cesium lithium phosphide (Cs3Li3P2) in R-3m, #166; WC; lowest optical phonon frequency at Γ (imaginary shown as negative) 41.03 cm^-1
CrSbSe2 in R-3m; DFT (r2SCAN); formation enthalpy -0.50 eV atom⁻¹
Dion–Jacobson layered perovskite CsBa2Ta3O10, vacant tantalum site, Wyckoff position 1d (0.5, 0.5, 0.5); r2SCAN with HSE06 band edges; ZPL energy for electron capture by the -4 charge state 1.78 eV; lattice reorganization energy λ (e⁻ capture, initial q = -4) 1.28 eV; average phonon energy for electron capture in charge state -4 54 meV; Huang–Rhys factor (lower bound) for electron capture in the -4 charge state 23.8; classical ΔEb for nonradiative electron capture at charge -4 0.05 eV
Cm AlGa3N4(010) [wurtzite (11-20)] on P-43m Cu3VS4(100); r2SCAN+rVV10; shortest film–substrate distance 1.89 angstrom
Cs2H in P42/mnm; DFT (r2SCAN); net magnetic moment μ 0.27 Bohr magnetons per atom
beta-SnS in Cmcm; HSE06+D3; cell volume per atom 22.6 A^3/atom [measured: SnS (Pnma): volume 24.54 Å³/atom (diffraction)]
ZnCoP2O7 in C2; r2SCAN+U; 2p-projected electron count per O site in the occupied bands 5.1; mean energy of the filled oxygen 2p states measured from the valence band edge -3.80 eV
YSc2Mg5 intermetallic in I4/mmm, #139; DFT (r2SCAN); imaginary dielectric function ε2 (interband only) at 3 eV 8.0; imaginary dielectric function ε2 (interband only) at 5 eV 6.9
strontium gold fluoride (SrAu2F8) in I422, #97; DFT (r2SCAN); highest phonon frequency ω_max 634 cm^-1; highest Γ-point LO phonon wavenumber 633 cm^-1; first moment of the normalized phonon density of states 261 cm^-1; θD (from mean phonon frequency) 501 K; maximum phonon gap 257 cm^-1; phonon zero-point energy EZP 48.6 meV atom⁻¹
ScZrFeNi in F-43m; DFT (r2SCAN); σ_abs/V for a small spherical nanoparticle in water at λ = 400–700 nm 15 μm²/μm³; σ_abs/V for a small spherical nanoparticle in water at λ = 700–1350 nm 6.2 μm²/μm³
barium uranium oxide (Ba6UO8) in Fm-3m, #225; r2SCAN+U; imaginary dielectric function ε2 (interband only) at 3 eV 0.25; imaginary dielectric function ε2 (interband only) at 5 eV 1.4
TiMnIrGe in F-43m, (100) surface, ending in half a plane of MnIr over TiGe; DFT (r2SCAN); surface energy γ 2.83 J m⁻²